According to r2SCAN, interstitial F in amorphous Al2SiO5 (mean over sites, Fermi level at the valence band's top, against F2 molecules) (remark: the same calculation in HSE06 failed its lab check; a learned potential made the glass) has a ΔH$_f$ of the defect, charge state 0 of -1.34 eV and a ΔH$_f$ of the defect, charge state -1 of -0.96 eV.
According to r2SCAN, monoclinic CaZnAs in #12 has an elastic constant C$_{11}$ of 135 GPa, an elastic constant C$_{12}$ of 23.3 GPa, an elastic constant C$_{13}$ of 35.9 GPa, an elastic constant C$_{22}$ of 97.8 GPa, an elastic constant C$_{23}$ of 43.3 GPa and an elastic constant C$_{33}$ of 73.5 GPa.
At the r2SCAN level, ThSi2-type BaGe2 in I41/amd shows a free-carrier plasma energy without interband screening of 2.76 eV, a smallest principal value of unscreened ħω_p of 2.34 eV, a lowest plasmon energy ħω_pl of 11.74 eV, a −Re(ε)/Im(ε) at a wavelength of 633 nm of 0.22, a percentage of solar radiation absorbed by an opaque slab of 50 % and a light transmittance τ$_v$ of a 10 nm layer of 45 %.
According to r2SCAN, a hexagonal Hf$_2$Sn(10$\bar{1}$0) slab in #194 has a surface energy per unit area of 1.68 J/m2.
At the r2SCAN level, Cs2KAgF6 in Fm-3m shows a vibrational Helmholtz energy A$_{vib}$ at 50 K of 32 meV/atom, a vibrational Helmholtz energy A$_{vib}$ at 100 K of 27 meV/atom, a vibrational Helmholtz energy A$_{vib}$ at 200 K of 4 meV/atom, a vibrational Helmholtz energy A$_{vib}$ at 298 K of -30 meV/atom, a vibrational Helmholtz energy A$_{vib}$ at 600 K of -174 meV/atom and a vibrational Helmholtz energy A$_{vib}$ at 1000 K of -424 meV/atom.
At the r2SCAN level, orthorhombic Sr$_4$ZnSi$_3$ in #25 shows a principal EFG component V$_{zz}$ at the Zn site of 8.49 ×10²¹ V/m², an EFG asymmetry (Zn) of 0.42, a Zn quadrupolar coupling constant C$_Q$ (absolute value) of 25.1 MHz and a highest Zn NQR frequency of 7.28 MHz.
At the r2SCAN+SOC level, electrons in Ag3SbSe2S2 in C2 (remark: The undoped crystal's own electrons and holes change the coefficient by 10 μV/K or more up to 10¹⁸ per cm³ at 900 K, and the second set's often at heavier doping and lower temperature too. Those values hang on the gap, and on giving electrons and holes the same relaxation time. r2SCAN usually makes a gap too narrow. HSE06 gives these bands a gap of 1.07 eV) shows a (S²σ/τ)_max at T = 300 K of 2.8 ×10¹⁰ W/(m K² s), a (S²σ/τ)_max at T = 600 K of 11 ×10¹⁰ W/(m K² s) and a (S²σ/τ)_max at T = 900 K of 16 ×10¹⁰ W/(m K² s).
According to r2SCAN+U, rhombohedral ZnMnCr$_2$O$_6$ in #146 (temperature: 300 K) has a cubic force at classical thermal amplitudes (% of harmonic) of 13, a % of heat-carrying phonon scattering from 4ph processes of 7 and a percentage contribution of tunneling to thermal conductivity of 1.
At the r2SCAN+rVV10 level, trigonal RbNaTcCl$_6$ in #163 shows a valence-band separation E$_{v1}$ − E$_{v2}$ within the VBM spin channel of 0.00 eV.
According to r2SCAN, monoclinic SrPtAs$_2$ in #10 has a calculated band gap of 0.00 eV.
According to r2SCAN, orthorhombic CuCNH$_2$S$_2$ in #19 has a conduction-band Fröhlich electron–phonon coupling constant of 1.10, a binding energy of the electron polaron of 54 meV, a polaron effective mass m*$_p$ (electron) of 2.0 mₑ and an effective longitudinal optical phonon frequency of 49 meV.
At the HSE06 level, interstitial Co in amorphous HfAl2O5 (mean over sites) (remark: this method missed its lab check; a learned potential made the glass; only 2 of 6 sites gave a value) shows an E$_{vert}$(+1→0) referenced to the valence band maximum of 5.23 eV and an unrelaxed charge transition level, energy below E$_{CBM}$, +1 → 0 in the +1 geometry of 0.39 eV.
According to r2SCAN+U, cubic Sr$_2$FeTaO$_6$ in #225 has a closest Ta–O contact distance of 1.97 Å, a closest Fe–O contact distance of 2.01 Å and a closest Sr–O contact distance of 2.81 Å.
According to r2SCAN, a monoclinic PbSnS$_2$(010) slab in #12 (10.3 Å thick film) has a surface energy per unit area of 0.37 J/m2.
At the r2SCAN+rVV10 and r2SCAN level, hexagonal K$_6$HgSe$_4$ in #186 shows a maximum TSM electromechanical coupling k² of 13.5 %, a maximum clamped-film piezoelectric constant e$_{31}$,f of 0.47 C/m2 and a maximum harvesting FOM (e$_{31}$,f)²/(ε_0ε_r) of 2.8 GPa.
Experimentally, SrCuSeF (P4/nmm) has a band gap of 2.8 eV (film, UV-vis-NIR optical transmission). At the PBE0 level, tetragonal SrCuSeF in #129 (fixed SrCuSF cell) shows a calculated minimum direct band gap of 3.618 eV.
At the r2SCAN level, monoclinic K$_2$SrP$_2$O$_7$ in #14 shows a n(K 3p) per atom summed over filled states of 6.0, a band center ε_3p − E$_{VBM}$ of occupied K states of -11.37 eV, a n(P 3p) per atom summed over filled states of 1.1, a band center ε_3p − E$_{VBM}$ of occupied P states of -4.61 eV, a n(O 2p) per atom summed over filled states of 5.1 and a band center ε_2p − E$_{VBM}$ of occupied O states of -2.29 eV.
At the r2SCAN+rVV10 level, orthorhombic HgO$_2$ in #61 shows an elastic constant C$_{44}$ of 2.8 GPa, an elastic constant C$_{55}$ of 8.7 GPa and an elastic constant C$_{66}$ of 9.9 GPa.
According to r2SCAN, weberite-type La$_3$TaO$_7$ has a ∂E$_g$/∂p of -16.7 meV/GPa, a calculated bandgap volume deformation potential α$_V$ of 2.10 eV, a calculated rate of change of the minimum vertical gap with the natural logarithm of volume of 2.16 eV and a modulus of hydrostatic compression of 125 GPa.
Experiment gives RhSb3 (Im-3) a volume of 24.59 Å³/atom (diffraction). At the revPBE+D3 level, cubic RhSb$_3$ in #204 shows a V/N of 24.4 A^3/atom.
According to HSE06+SOC, p-type carriers in tetragonal InAlTe$_2$ in #140 has a (S²σ/τ)_max at T = 300 K of 6.8 ×10¹⁰ W/(m K² s), a (S²σ/τ)_max at T = 600 K of 15 ×10¹⁰ W/(m K² s) and a (S²σ/τ)_max at T = 900 K of 22 ×10¹⁰ W/(m K² s).
According to r2SCAN, UIrGa in P-62m has a principal EFG component V$_{zz}$ at the Ga site of -5.58 ×10²¹ V/m², a Ga quadrupolar coupling constant C$_Q$ (absolute value) of 23.1 MHz and a highest Ga NQR frequency of 11.7 MHz.
At the r2SCAN+SOC level, tetragonal VNiRhPt in #119 shows an orbital magnetic moment of vanadium with spins along [110] of -0.004 μB.
According to r2SCAN, rhombohedral CsPt$_2$Se$_3$ in #166 has a unit-cell parameter a of 7.444 Å, a length of lattice vector c of 21.66 Å, a mass per unit volume of 7.287 g/cc and an average nearest-neighbor distance of 2.655 Å.